Simulation summary

Within r²SCAN, eitelite C2MgNa2O6 is found to have a static k value of 6.7.
Within r²SCAN, AlPtSc (space group #62) is found to have a percentage lattice strain Δa/a at 1% volume dilatation of 0.50, a Δb/b (%) per 1% ΔV/V of 0.24 and a percent change in lattice parameter c per 1% change in volume of 0.26.
AlO4Ta (space group #109) (at 300 K) was studied in r²SCAN, where its phonon thermal conductivity along the a axis equals 11 W/(m·K), its κL along b equals 11 W/(m·K) and its c-axis lattice thermal conductivity equals 10 W/(m·K). Measurements on AlO4Ta (C2/m) find a thermal conductivity of 3.9 W/(m K) (polycrystal, 94.5% dense, 298 K, laser flash with DSC heat capacity).
Within r²SCAN, CaPdSn (space group #62) is found to have an elastic tensor component C44 of 37.9 GPa, an elastic tensor component C55 of 18.8 GPa and an elastic tensor component C66 of 22.6 GPa.
C2/c ZrMo2O8(20-1) on R-3m Bi2Te3(0001) was studied in r²SCAN+rVV10 with HSE06 band edges, where its VBO (ZrMo2O8 relative to Bi2Te3) equals -3.27 eV and its CBO (ZrMo2O8 relative to Bi2Te3) equals 0.796 eV.
NbVW4 (space group #123) was studied in r²SCAN, where its bulk modulus K equals 274 GPa.
Within r²SCAN with HSE06 band edges, VNi2 on Si(111) (remark: this method failed its lab check) is found to have an electron injection barrier of 0.54 eV and a hole injection barrier of 0.58 eV.
MgO8P2Sn (space group #12) (at 300 K) was studied in r²SCAN, where its frequency at which the normalised accumulated lattice thermal conductivity reaches 50% equals 81 cm^-1 and its frequency at which the normalised accumulated lattice thermal conductivity reaches 90% equals 228 cm^-1.
CaCd2P2 (space group P-3m1) (+2% biaxial strain in the (0001) plane, other dimensions held) was studied in PET-MAD-S 1.6 (machine-learned potential), where its elastic strain energy equals 8.332 meV/atom and its average in-plane normal stress (+ tensile, − compressive) equals 2.852 GPa.
Within r²SCAN, HfInTi6 (space group #38) is found to have an In quadrupolar coupling constant CQ (absolute value) of 13.3 MHz and a highest ν_NQR(In) of 2.21 MHz.
Within r²SCAN+U shifted to the HSE06 gap, BaIrMnO6 (space group #149) is found to have a theoretical absorption threshold measured from the band-gap energy of 0.29 eV, a direct optical absorption onset E_onset at 10 μm⁻¹ of 2.62 eV, a linear absorption coefficient (direct transitions, 589 nm) of 1.9 per μm and a limiting efficiency of a 0.5-micrometre-thick solar cell based on the direct absorption spectrum of 16.4 %.
Within r²SCAN, Co2GaZr6 (space group #71) is found to have a 4d-projected electron count per Zr site in the occupied bands of 3.1, a centroid of the occupied Zr 4d PDOS (EF = 0) of -1.79 eV, a 3d-projected electron count per Co site in the occupied bands of 7.9, a centroid of the occupied Co 3d PDOS (EF = 0) of -2.13 eV, a 4s-projected electron count per Ga site in the occupied bands of 1.2 and a centroid of the occupied Ga 4s PDOS (EF = 0) of -6.78 eV.
Bi2Sc6SnTe3 (space group #12) was studied in r²SCAN+rVV10, where its bulk resistivity times mean free path along the axis where the product is largest equals 24.5 ×10⁻¹⁶ Ω m².
Cd5PRu6 (space group #71) was studied in AM05, where its magnetic moment equals 0.13 μ_B/atom.
antipovite (Cu5O10P2) was studied in r²SCAN, where its specific heat cv at 298 K equals 0.553 kJ/(kg K).
Within HSE06, Os2SnTi (space group #225) is found to have a minimum optical phonon frequency ω_min at the Γ point (imaginary modes negative) of 185.1 cm^-1.
Within HSE06, Ge2NiPtTi2 (space group #160) is found to have a lattice constant a of 4.083 Å, a unit cell dimension c of 20.04 Å, a mass per unit volume of 8.520 g/cm3 and a mean nearest-neighbour distance of 2.451 Å.
Within r²SCAN, the (110) surface of CCrGeMn2 (space group #140) (top layer Mn, then Cr2C2) is found to have a work function of 4.42 eV.
C6H18MgN4O12S2 (space group #2) was studied in r²SCAN+rVV10, where its me* equals 7.50 m_e.
Within G0W0 from HSE06, AlN (space group #223) is found to have a minimum direct G0W0 band gap (HSE06 starting point) of 5.13 eV and a minimum direct gap minus fundamental gap (G0W0 on HSE06) of 0.00 eV. Measurements on AlN (F-43m) find a smallest direct gap of 5.93 eV (film, spectroscopic ellipsometry).
Within r²SCAN+rVV10, Br2Cl4K2Tc (space group #12) is found to have an electron DOS effective mass of 4.0 m_e, a 300 K effective density of conduction-band states NC of 2e+20 cm^-3, an energy separation to the next conduction band of the same spin of 0.03 eV, a hole effective mass mh* of 2.6 m_e, a valence-band density-of-states effective mass of 3.8 m_e and a 300 K effective density of valence-band states NV of 1.9e+20 cm^-3.
Na2Se4TaTl (space group #121) was studied in PBEsol, where its minimum optical phonon frequency ω_min at the Γ point (imaginary modes negative) equals 38.54 cm^-1, its mean clamped-ion dielectric constant equals 7.165, its n_avg (long-wavelength limit, mean over directions) equals 2.677 and its birefringence Δn (ne − no) equals 0.209.
BaCu(SeO3)2 (space group Pmn21) was studied in r²SCAN, where its me* equals 3.50 m_e.
FeH6K2Li (space group #164) was studied in r²SCAN, where its me* equals 6.40 m_e.
AsLaNiRhSb (space group #129) was studied in r²SCAN, where its density of states at the Fermi level equals 0.32 per eV per atom.
Within r²SCAN+U, KNiGa2(PO4)3·2H2O (space group #15) (at 300 K) is found to have a lattice heat conductivity of 1.5 W/(m·K), an isotope-pure lattice thermal conductivity (LTC) of 1.5 W/(m·K) and a ρc_v of 2.24 MJ/(m³ K).
Within HSE06, zirconium-site cadmium (CdZr) in ZrO2 glass (remark: this method failed its lab check; a learned potential made the glass) is found to have a std. dev. of the -1/-2 charge transition level (above VBM, over sites) of 0.27 eV.
Within r²SCAN, the (11-22) surface of ScAuAl (space group P-62c) (ending in half a plane of Au over Au and Sc and, on the other side, ending in half a plane of Au over AuAl) is found to have an average surface formation energy of 1.49 J m-2 and a mean direction-averaged surface stress (tensile positive) of 1.3 N/m.
K2WMo2ReO12 (space group R-3m) was studied in r²SCAN, where its heat of formation equals -2.14 eV atom⁻¹.
Within r²SCAN+rVV10, Co (0001) [P63/mmc] deposited on CdF2 (111) [Fm-3m], coincidence cell 2 is found to have a smallest cross-interface atomic separation of 2.06 Å and a dipole potential step across the interface of -0.0748 eV.
SrCaZnP2 (space group Cmc21) was studied in r²SCAN (remark: signs depend on the cell's orientation), where its ionic contribution to the electro-optic coefficient r23 equals -2.36 pm/V, its ionic contribution to the electro-optic coefficient r42 equals -1.59 pm/V, its ionic contribution to the electro-optic coefficient r51 equals -0.25 pm/V, its ionic contribution to the electro-optic coefficient r33 equals -0.63 pm/V and its ionic contribution to the electro-optic coefficient r13 equals 0.69 pm/V.
B4F4H16P4 (space group #1) was studied in r²SCAN+rVV10, where its V/N equals 10.6 Å^3/atom.